DFT results

Formula & Space group & System & Theory & Result & measured \\
\hline
ordered Mg$_{0.5}$Zn$_{0.5}$O & P3m1 & - & DFT-PBEsol & lowest optical phonon frequency at Γ (imaginary shown as negative) 131.1 1/cm; isotropically averaged linear thermal expansion coefficient (TEC) at 300 K 4.192 ppm/K; mode-averaged Grüneisen parameter at T = 300 K 0.616; heat capacity at constant pressure (300 K) 38.50 J/(mol K); third-law entropy at 298.15 K 37.92 J/(mol K) & - \\
LiBaSb & P63/mmc & - & PET-OMAD-S (machine-learned potential) & lowest optical phonon frequency at Γ (imaginary shown as negative) 62.38 1/cm; isotropically averaged linear thermal expansion coefficient (TEC) at 300 K 19.27 ppm/K; linear thermal expansion coefficient perpendicular to the c axis at 300 K 22.88 ppm/K; α$_{c}$ at 300 K 12.04 ppm/K; mode-averaged Grüneisen parameter at T = 300 K 1.368; heat capacity at constant pressure (300 K) 72.18 J/(mol K) & - \\
ordered Ga$_{0.75}$Al$_{0.25}$As & P$\bar{4}$m2 & - & PET-OMAD-S (machine-learned potential) & lowest optical phonon frequency at Γ (imaginary shown as negative) 63.41 1/cm; isotropically averaged linear thermal expansion coefficient (TEC) at 300 K 5.810 ppm/K; mode-averaged Grüneisen parameter at T = 300 K 0.668; heat capacity at constant pressure (300 K) 46.28 J/(mol K); third-law entropy at 298.15 K 64.88 J/(mol K) & - \\
CaWO4 & I41/a & - & DFT-PBEsol & lowest optical phonon frequency at Γ (imaginary shown as negative) 72.90 1/cm; isotropically averaged linear thermal expansion coefficient (TEC) at 300 K 10.70 ppm/K; mode-averaged Grüneisen parameter at T = 300 K 1.065; heat capacity at constant pressure (300 K) 114.66 J/(mol K); third-law entropy at 298.15 K 129.90 J/(mol K) & linear thermal expansion coefficient 14.1 10⁻⁶/K (scheelite, polycrystal, 298 to 1123 K, dilatometry), Grüneisen parameter 1.13 (tetragonal, 295 K, Hill average of measured adiabatic single-crystal elastic constants), heat capacity 27.9 cal/(mol K) (292 to 322 K, mean over range), standard entropy 126.4 J/(mol K) (298.15 K, evaluated compilation) \\
cadmoselite (cadmium(II) selenide) (CdSe) & - & - & PET-OMAD-S (machine-learned potential) & lowest optical phonon frequency at Γ (imaginary shown as negative) 31.77 1/cm; isotropically averaged linear thermal expansion coefficient (TEC) at 300 K 4.075 ppm/K; linear thermal expansion coefficient perpendicular to the c axis at 300 K 3.274 ppm/K; α$_{c}$ at 300 K 5.679 ppm/K; mode-averaged Grüneisen parameter at T = 300 K 0.440; heat capacity at constant pressure (300 K) 48.24 J/(mol K) & linear thermal expansion coefficient 3.8 10⁻⁶/K (300 K), linear thermal expansion coefficient 4.4 10⁻⁶/K (wurtzite, in the basal plane, 300 K), linear thermal expansion coefficient 2.45 10⁻⁶/K (wurtzite, along c, 300 K), heat capacity 49.4 J/(mol K) (hexagonal, point group 6mm, single crystal, 298 K) \\
hexagonal lanthanum oxysulphide (La2O2S) & P$\bar{3}$m1 & P = 4 GPa & DFT-PBEsol & lowest optical phonon frequency at Γ (imaginary shown as negative) 111.3 1/cm; isotropically averaged linear thermal expansion coefficient (TEC) at 300 K 7.230 ppm/K; linear thermal expansion coefficient perpendicular to the c axis at 300 K 6.511 ppm/K; α$_{c}$ at 300 K 8.669 ppm/K; mode-averaged Grüneisen parameter at T = 300 K 1.396; heat capacity at constant pressure (300 K) 109.85 J/(mol K) & La2O2S (hexagonal, P-3m1) at ambient pressure: linear thermal expansion coefficient 3 10⁻⁶/K (single crystal, in the basal plane), linear thermal expansion coefficient 6 10⁻⁶/K (single crystal, along c) \\
ordered Zr$_{0.5}$Ti$_{0.5}$N & R$\bar{3}$m & - & PET-OMAD-S (machine-learned potential) & lowest optical phonon frequency at Γ (imaginary shown as negative) 186.9 1/cm; isotropically averaged linear thermal expansion coefficient (TEC) at 300 K 7.686 ppm/K; linear thermal expansion coefficient perpendicular to the c axis at 300 K 8.093 ppm/K; α$_{c}$ at 300 K 6.873 ppm/K; mode-averaged Grüneisen parameter at T = 300 K 1.837; heat capacity at constant pressure (300 K) 39.12 J/(mol K) & - \\
C1 O4 Zr1 & I4$_{1}$/amd & - & DFT (LDA) & lowest optical phonon frequency at Γ (imaginary shown as negative) 112.4 1/cm; isotropically averaged linear thermal expansion coefficient (TEC) at 300 K 3.822 ppm/K; linear thermal expansion coefficient perpendicular to the c axis at 300 K 4.513 ppm/K; α$_{c}$ at 300 K 2.440 ppm/K; mode-averaged Grüneisen parameter at T = 300 K 0.969; heat capacity at constant pressure (300 K) 88.86 J/(mol K) & - \\
L12 TiZn$_{3}$ & Pm$\bar{3}$m & - & DFT-PBEsol & lowest optical phonon frequency at Γ (imaginary shown as negative) 141.5 1/cm; isotropically averaged linear thermal expansion coefficient (TEC) at 300 K 14.01 ppm/K; mode-averaged Grüneisen parameter at T = 300 K 1.734; heat capacity at constant pressure (300 K) 98.36 J/(mol K); third-law entropy at 298.15 K 133.76 J/(mol K) & - \\
BeMgZnTe3 & P3m1 & - & PET-OMAD-S (machine-learned potential) & lowest optical phonon frequency at Γ (imaginary shown as negative) 34.94 1/cm; isotropically averaged linear thermal expansion coefficient (TEC) at 300 K 7.620 ppm/K; linear thermal expansion coefficient perpendicular to the c axis at 300 K 7.814 ppm/K; α$_{c}$ at 300 K 7.231 ppm/K; mode-averaged Grüneisen parameter at T = 300 K 0.751; heat capacity at constant pressure (300 K) 138.36 J/(mol K) & - \\
defect chalcopyrite zinc gallium sulfide (ZnGa2S4) & - & - & DFT-PBEsol & lowest optical phonon frequency at Γ (imaginary shown as negative) 104.2 1/cm; isotropically averaged linear thermal expansion coefficient (TEC) at 300 K 7.875 ppm/K; mode-averaged Grüneisen parameter at T = 300 K 0.631; heat capacity at constant pressure (300 K) 156.59 J/(mol K); third-law entropy at 298.15 K 198.80 J/(mol K) & ZnGa2S4 (phase not stated): heat capacity 164.6 J/(mol K) (300 K, smoothed values) \\
calcium dihydride (CaH$_{2}$) & Fm$\bar{3}$m & - & DFT-PBEsol & lowest optical phonon frequency at Γ (imaginary shown as negative) 693.9 1/cm; isotropically averaged linear thermal expansion coefficient (TEC) at 300 K 12.98 ppm/K; mode-averaged Grüneisen parameter at T = 300 K 1.068; heat capacity at constant pressure (300 K) 39.27 J/(mol K); third-law entropy at 298.15 K 36.15 J/(mol K) & CaH2 (Pnma): heat capacity 41 J/(mol K) (298.15 K); CaH2 (orthorhombic, Pnma): standard entropy 42 J/(mol K) (298 K) \\
hcp scandium (Sc) & P6$_{3}$/mmc & - & PET-OMAD-S (machine-learned potential) & lowest optical phonon frequency at Γ (imaginary shown as negative) 135.3 1/cm; isotropically averaged linear thermal expansion coefficient (TEC) at 300 K 8.456 ppm/K; mode-averaged Grüneisen parameter at T = 300 K 0.732; heat capacity at constant pressure (300 K) 23.98 J/(mol K); third-law entropy at 298.15 K 34.71 J/(mol K) & linear thermal expansion coefficient 10.2 10⁻⁶/K (polycrystal, 295 K, CRC Handbook value), Grüneisen parameter 1.16 (hcp (α), 298 K), heat capacity 25.5 J/(mol K) (298.15 K, evaluated compilation), standard entropy 34.64 J/(mol K) (hexagonal, 298.15 K) \\
Al1 In2 Sb3 & P3m1 & - & DFT-PBEsol & lowest optical phonon frequency at Γ (imaginary shown as negative) 32.35 1/cm; isotropically averaged linear thermal expansion coefficient (TEC) at 300 K 4.204 ppm/K; mode-averaged Grüneisen parameter at T = 300 K 0.483; heat capacity at constant pressure (300 K) 142.86 J/(mol K); third-law entropy at 298.15 K 245.10 J/(mol K) & - \\
fcc niobium dihydride (NbH2) & - & - & DFT-PBEsol & lowest optical phonon frequency at Γ (imaginary shown as negative) 1118 1/cm; isotropically averaged linear thermal expansion coefficient (TEC) at 300 K 4.317 ppm/K; mode-averaged Grüneisen parameter at T = 300 K 1.207; heat capacity at constant pressure (300 K) 28.827 J/(mol K); third-law entropy at 298.15 K 33.90 J/(mol K) & - \\
hexagonal-diamond germanium (Ge) & P6$_{3}$/mmc & - & PET-OMAD-S (machine-learned potential) & lowest optical phonon frequency at Γ (imaginary shown as negative) 59.31 1/cm; isotropically averaged linear thermal expansion coefficient (TEC) at 300 K 12.86 ppm/K; linear thermal expansion coefficient perpendicular to the c axis at 300 K 16.44 ppm/K; α$_{c}$ at 300 K 5.708 ppm/K; mode-averaged Grüneisen parameter at T = 300 K 1.377; heat capacity at constant pressure (300 K) 23.57 J/(mol K) & Ge (Fd-3m): linear thermal expansion coefficient 5.8 10⁻⁶/K (300 K), Grüneisen parameter 0.72 (298 K), heat capacity 23.25 J/(mol K) (300 K); Ge (diamond cubic, Fd-3m): linear thermal expansion coefficient 5.75 10⁻⁶/K (298 K); Ge (diamond, Fd-3m): linear thermal expansion coefficient 5.8 10⁻⁶/K \\
L12 Pt$_{3}$Sn & - & P = 3 GPa & DFT-PBEsol & lowest optical phonon frequency at Γ (imaginary shown as negative) 94.95 1/cm; isotropically averaged linear thermal expansion coefficient (TEC) at 300 K 10.49 ppm/K; mode-averaged Grüneisen parameter at T = 300 K 3.043; heat capacity at constant pressure (300 K) 100.64 J/(mol K); third-law entropy at 298.15 K 170.28 J/(mol K) & - \\
C40 chromium disilicide (CrSi2) & - & - & PET-OMAD-S (machine-learned potential) & lowest optical phonon frequency at Γ (imaginary shown as negative) 192.5 1/cm; isotropically averaged linear thermal expansion coefficient (TEC) at 300 K 7.837 ppm/K; linear thermal expansion coefficient perpendicular to the c axis at 300 K 9.018 ppm/K; α$_{c}$ at 300 K 5.474 ppm/K; mode-averaged Grüneisen parameter at T = 300 K 1.621; heat capacity at constant pressure (300 K) 61.92 J/(mol K) & linear thermal expansion coefficient 13 10⁻⁶/K (hexagonal), linear thermal expansion coefficient 14.58 10⁻⁶/K (in the basal plane, 295 to 800 K, powder X-ray diffraction), linear thermal expansion coefficient 7.51 10⁻⁶/K (along c, 295 to 800 K, powder X-ray diffraction), Grüneisen parameter 2 (295 K, approximate), heat capacity 63.58 J/(mol K) (298.15 K) \\
tantalum diarsenide (TaAs$_{2}$) & C2/m & - & DFT-PBEsol & lowest optical phonon frequency at Γ (imaginary shown as negative) 123.9 1/cm; isotropically averaged linear thermal expansion coefficient (TEC) at 300 K 6.635 ppm/K; mode-averaged Grüneisen parameter at T = 300 K 1.324; heat capacity at constant pressure (300 K) 70.50 J/(mol K); third-law entropy at 298.15 K 91.29 J/(mol K) & - \\
geikielite (magnesium titanium trioxide) (MgTiO3) & R$\bar{3}$ & P = 5 GPa & DFT-PBEsol & lowest optical phonon frequency at Γ (imaginary shown as negative) 230.7 1/cm; isotropically averaged linear thermal expansion coefficient (TEC) at 300 K 6.691 ppm/K; mode-averaged Grüneisen parameter at T = 300 K 1.293; heat capacity at constant pressure (300 K) 90.80 J/(mol K); third-law entropy at 298.15 K 71.75 J/(mol K) & MgTiO3 (R-3) at ambient pressure: linear thermal expansion coefficient 9.2 10⁻⁶/K (313 to 673 K, commercial dielectric ceramic grade), heat capacity 93.05 J/(mol K) (298.15 K, evaluated compilation), standard entropy 74.65 J/(mol K) (298.15 K, adiabatic calorimetry) \\
antifluorite sodium monoxide (Na2O) & - & - & DFT-PBEsol & lowest optical phonon frequency at Γ (imaginary shown as negative) 239.2 1/cm; isotropically averaged linear thermal expansion coefficient (TEC) at 300 K 26.53 ppm/K; mode-averaged Grüneisen parameter at T = 300 K 1.484; heat capacity at constant pressure (300 K) 69.24 J/(mol K); third-law entropy at 298.15 K 75.54 J/(mol K) & heat capacity 68.2 J/(mol K) (C1 type, 298 K), standard entropy 75.04 J/(mol K) (298 K) \\
half-Heusler LiGaSi & - & - & DFT-PBEsol & lowest optical phonon frequency at Γ (imaginary shown as negative) 277.8 1/cm; isotropically averaged linear thermal expansion coefficient (TEC) at 300 K 13.93 ppm/K; mode-averaged Grüneisen parameter at T = 300 K 1.220; heat capacity at constant pressure (300 K) 66.18 J/(mol K); third-law entropy at 298.15 K 74.01 J/(mol K) & - \\
CaRh2Si2 & I4/mmm & - & PET-OMAD-S (machine-learned potential) & lowest optical phonon frequency at Γ (imaginary shown as negative) 165.4 1/cm; isotropically averaged linear thermal expansion coefficient (TEC) at 300 K 9.135 ppm/K; mode-averaged Grüneisen parameter at T = 300 K 1.503; heat capacity at constant pressure (300 K) 112.10 J/(mol K); third-law entropy at 298.15 K 129.40 J/(mol K) & - \\
Al2 Ga1 N3 & P3m1 & - & DFT-PBEsol & lowest optical phonon frequency at Γ (imaginary shown as negative) 144.6 1/cm; isotropically averaged linear thermal expansion coefficient (TEC) at 300 K 3.261 ppm/K; linear thermal expansion coefficient perpendicular to the c axis at 300 K 3.222 ppm/K; α$_{c}$ at 300 K 3.339 ppm/K; mode-averaged Grüneisen parameter at T = 300 K 0.778; heat capacity at constant pressure (300 K) 96.96 J/(mol K) & - \\
chalcopyrite copper aluminum selenide (CuAlSe2) & - & - & PET-OMAD-S (machine-learned potential) & lowest optical phonon frequency at Γ (imaginary shown as negative) 59.13 1/cm; isotropically averaged linear thermal expansion coefficient (TEC) at 300 K 6.814 ppm/K; mode-averaged Grüneisen parameter at T = 300 K 0.799; heat capacity at constant pressure (300 K) 92.48 J/(mol K); third-law entropy at 298.15 K 136.96 J/(mol K) & - \\
Ga1 Li1 & Fd$\bar{3}$m & - & PET-OMAD-S (machine-learned potential) & lowest optical phonon frequency at Γ (imaginary shown as negative) 171.1 1/cm; isotropically averaged linear thermal expansion coefficient (TEC) at 300 K 30.74 ppm/K; mode-averaged Grüneisen parameter at T = 300 K 1.622; heat capacity at constant pressure (300 K) 47.04 J/(mol K); third-law entropy at 298.15 K 59.28 J/(mol K) & - \\
Cu2 Hf1 In1 & Fm$\bar{3}$m & - & PET-OMAD-S (machine-learned potential) & lowest optical phonon frequency at Γ (imaginary shown as negative) 133.6 1/cm; isotropically averaged linear thermal expansion coefficient (TEC) at 300 K 13.97 ppm/K; mode-averaged Grüneisen parameter at T = 300 K 2.078; heat capacity at constant pressure (300 K) 98.92 J/(mol K); third-law entropy at 298.15 K 156.36 J/(mol K) & - \\
ordered Ta$_{0.5}$Nb$_{0.5}$W & Pmmm & - & DFT-PBEsol & lowest optical phonon frequency at Γ (imaginary shown as negative) 143.8 1/cm; isotropically averaged linear thermal expansion coefficient (TEC) at 300 K 5.448 ppm/K; mode-averaged Grüneisen parameter at T = 300 K 1.739; heat capacity at constant pressure (300 K) 48.60 J/(mol K); third-law entropy at 298.15 K 66.50 J/(mol K) & - \\
dyscrasite (Ag$_{3}$Sb) & Pmm2 & - & DFT-PBEsol & lowest optical phonon frequency at Γ (imaginary shown as negative) 58.69 1/cm; isotropically averaged linear thermal expansion coefficient (TEC) at 300 K 23.00 ppm/K; mode-averaged Grüneisen parameter at T = 300 K 3.027; heat capacity at constant pressure (300 K) 105.04 J/(mol K); third-law entropy at 298.15 K 194.80 J/(mol K) & standard entropy 195.9 J/(mol K) (298.15 K, solid-state galvanic cell); Ag3Sb (phase not stated): heat capacity 101.7 J/(mol K) (298 K) \\
hexagonal close-packed lutecium (Lu) & - & - & DFT-PBEsol & lowest optical phonon frequency at Γ (imaginary shown as negative) 71.96 1/cm; isotropically averaged linear thermal expansion coefficient (TEC) at 300 K 8.592 ppm/K; linear thermal expansion coefficient perpendicular to the c axis at 300 K 5.658 ppm/K; α$_{c}$ at 300 K 14.46 ppm/K; mode-averaged Grüneisen parameter at T = 300 K 0.848; heat capacity at constant pressure (300 K) 25.85 J/(mol K) & linear thermal expansion coefficient 9.9 10⁻⁶/K (hcp, 298 K), linear thermal expansion coefficient 4.8 10⁻⁶/K (in the basal plane, 295 K, CRC Handbook rare-earth table), linear thermal expansion coefficient 20 10⁻⁶/K (along c, 293 K), Grüneisen parameter 1.15 (hcp), heat capacity 6.4 cal/(mol K) (hcp, 298 K) \\
ordered CdS$_{0.5}$Te$_{0.5}$ & P$\bar{4}$m2 & - & DFT-PBEsol & lowest optical phonon frequency at Γ (imaginary shown as negative) 40.96 1/cm; mode-averaged Grüneisen parameter at T = 300 K 0.475; heat capacity at constant pressure (300 K) 47.78 J/(mol K); third-law entropy at 298.15 K 84.74 J/(mol K) & - \\
C1 N3 Ti4 & Pm$\bar{3}$m & - & DFT-PBEsol & lowest optical phonon frequency at Γ (imaginary shown as negative) 279.8 1/cm; isotropically averaged linear thermal expansion coefficient (TEC) at 300 K 6.321 ppm/K; mode-averaged Grüneisen parameter at T = 300 K 1.767; heat capacity at constant pressure (300 K) 144.96 J/(mol K); third-law entropy at 298.15 K 109.12 J/(mol K) & - \\